compound; space group; case; method; volume [Å³ per atom]; lab value
tetragonal InPb2Sn2; I4/mmm, #139; -; r²SCAN+rVV10; 28; -
antifluorite Li2O; -; (001) biaxial strain, ε = +1%; rigid-ion Morse (force field); 8; unstrained Li2O (Fm-3m): volume = 8.26 Å³/atom (diffraction)
orthorhombic ScGa2; Imma, #74; -; r2SCAN meta-GGA; 18; volume = 18.06 Å³/atom (diffraction)
B1 PbSe; -; -; PET-OMAD-S (machine-learned potential); 28; volume = 28.71 Å³/atom (diffraction)
B2 RhAl; Pm-3m; -1.5% uniaxial strain along [111]; WC; 13; -
InF3; R-3c; -; DFT (PBEsol); 15; volume = 15.19 Å³/atom (diffraction)
orthorhombic K2CuBr2Cl2; Cmmm, #65; -; r²SCAN+rVV10; 30; -
orthorhombic WSb2O6; Fmm2, #42; -; optB86b-vdW; 14; WSb2O6 (P-1): volume = 14.04 Å³/atom (295 K, diffraction)